Within PBEsol, SrAgTeI (P4/nmm) is found to have an average volume per atom of 30.4 Å3/atom.
As measured, PbV2O6 (Pnma) has a formation enthalpy of -1842 kJ/mol (room-temperature solution calorimetry). lead metavanadate (P-31m) was studied in LDA (remark: doubtful: it includes the strain energy of another functional's geometry), where its formation energy equals -2.38 eV per atom.
SrCrVO5 (C2/c) (evaluated at temperature T = 300 K) was studied in r2SCAN+U, where its cubic anharmonic force as a percentage of the harmonic force at classical thermal displacements equals 15, its four-phonon scattering as a percentage of all scattering of heat-carrying phonons equals 7 and its off-diagonal contribution to lattice thermal conductivity in percent equals 9.
BiIn2S4 (P4/nnc) was studied in r2SCAN+rVV10, where its F_vib including zero-point energy at 50 K equals 32 meV per atom, its F_vib including zero-point energy at 100 K equals 27 meV per atom, its F_vib including zero-point energy at 200 K equals 5 meV per atom, its F_vib including zero-point energy at 298 K equals -27 meV per atom, its F_vib including zero-point energy at 600 K equals -167 meV per atom and its F_vib including zero-point energy at 1000 K equals -412 meV per atom.